According to MACE-MPA-0 (machine-learned potential), CuLi<sub>4</sub> (I4/mmm) has a formation energy from the elements of 0.0 eV per atom.
According to r2SCAN, Rb4Mg3F10 (I4/mmm) has a formation energy from the elements of -3.5 eV per atom.
When Cu3AsSe4 (I-42m) is measured, the formation enthalpy is -146.3 kJ/mol (powder, 298 K, EMF). At the LDA level, Cu<sub>3</sub>AsSe<sub>4</sub> (P-43m) shows a formation energy from the elements of -0.1 eV per atom.
At the LAK level, Mo<sub>3</sub>NbSe<sub>7</sub>Te (P3m1) (remark: doubtful: it includes the strain energy of another functional's geometry) shows a formation energy from the elements of -0.6 eV per atom.
At the PET-OMat-S (machine-learned potential) level, Pt<sub>2</sub>CaBP (I4mm) shows a formation energy from the elements of -0.6 eV per atom.
According to r2SCAN, Co<sub>2</sub>Fe<sub>5</sub> (R-3m) has a formation energy from the elements of -0.1 eV per atom.
According to r²SCAN+rVV10, Nb<sub>5</sub>Se<sub>2</sub> (I4/mmm) has a formation energy from the elements of -0.5 eV per atom.
At the r2SCAN level, Ta<sub>2</sub>BaNa<sub>2</sub>O<sub>7</sub> (I4/mmm) shows a formation energy from the elements of -2.9 eV per atom.
According to HSE06, Co<sub>2</sub>WTa<sub>3</sub> (Fmm2) has a formation energy from the elements of 0.0 eV per atom.
At the PBEsol level, triclinic Ag4Cd2Si2SeSTe6 (P1, no. 1) shows a formation energy from the elements of -0.2 eV per atom.
At the r2SCAN level, Os<sub>4</sub>ReZr<sub>5</sub> (C2/m) shows a formation energy from the elements of -0.6 eV per atom.
According to r²SCAN+D4, AlNdGe (I4<sub>1</sub>md) has a formation energy from the elements of -0.8 eV per atom.
According to r²SCAN+rVV10, BiS<sub>2</sub>H (Pnma) has a formation energy from the elements of -0.4 eV per atom.
At the SG4 level, Nb<sub>4</sub>Si<sub>4</sub>Bi<sub>3</sub>Sb (I4mm) (remark: doubtful: it includes the strain energy of another functional's geometry) shows a formation energy from the elements of -0.4 eV per atom.
According to r²SCAN+rVV10, C12H12Br4N2O4 (C2/c) has a formation energy from the elements of -0.2 eV per atom.
At the PBEsol level, In<sub>4</sub>HgSb<sub>4</sub>Se (R3m) shows a formation energy from the elements of -0.1 eV per atom.